First-principles data

DFT-r2SCAN gives BaRh2Zn3 [Cmcm, #63] a volume of 19.4 Å³/atom. EAM (force field) predicts that TiNi4Ag [F-43m] (at 10 GPa) has a volume of 12.4 Å³/atom. PET-OMat-S (machine-learned potential) predicts that MgHgZn2Te4 [P3m1, #156] has a volume of 32.6 Å³/atom. DFT-r2SCAN predicts that Ti2ZnO [Cmcm, #63] has a volume of 12.5 Å³/atom. DFT-r2SCAN gives Hg6Tl [P4/mmm, #123] a volume of 28.6 Å³/atom. r²SCAN+U+rVV10 predicts that KFeSiO4 [Pna21] has a volume of 14.7 Å³/atom. DFT-r2SCAN gives Na5BrCl4 [R-3m] a volume of 22.9 Å³/atom. BEEF-vdW predicts that zinc-blende gallium(III) antimonide [F-43m, #216] has a volume of 30.8 Å³/atom. EAM (force field) predicts that Fe3Pd [Cmmm, #65] has a volume of 12.4 Å³/atom. Experimentally, Fe3Pd (Pm-3m) has a volume of 13.91 Å³/atom (diffraction). r²SCAN+rVV10 predicts that C13H9N3O6S2 [P-1] has a volume of 10.5 Å³/atom. DFT (LDA) gives WMoRu2 [P4/mmm, #123] a volume of 14.1 Å³/atom. PET-OMat-S (machine-learned potential) predicts that AgSbSeS2 [Cm, #8] has a volume of 26.2 Å³/atom.